crystal; space group; system; functional; remark; result; lab value
zinc blende BeS; F-43m; -; DFT-PBEsol; -; electron effective mass m* 0.36 m₀; -
rock salt SrTe; -; +2.4% (110) biaxial strain; DFT-PBEsol; -; mean atomic volume 37.2 Å³ per atom; -
KSCN; Ima2; -; DFT-r2SCAN; -; mean atomic volume 22.0 Å³ per atom; KSCN (Pbcm): volume 20.93 Å³/atom (diffraction)
ZnSiP2; P3m1; -; DFT-PBE; -; N(E) within ~0.4 eV of EF 0.203 states/eV per atom; -
Pt2Ir3Ni4Ta3; P-1; -; DFT-r2SCAN; -; calculated energy band gap 0.00 eV; -
Sn4AuRb3; Pmmn; -; r2SCAN+rVV10; -; formation energy -0.38 eV per atom; -
YPS4; I-4; on the lattice of InPS4; PET-MAD-S 1.6 (machine-learned potential); without LO-TO splitting; maximum zone-center phonon frequency (no LO-TO splitting) 556 cm-1; -
TcMnOBr4; P2/m; -; r2SCAN+U+rVV10; the magnetic order is undecided; "largest site-resolved magnetic moment 4.56 Bohr magnetons; saturation magnetization 0.28 T; magnitude of the spin polarisation of the Fermi-level density of states 24 %; FM stabilisation energy against the most favourable competing order -1 meV per magnetic atom"; -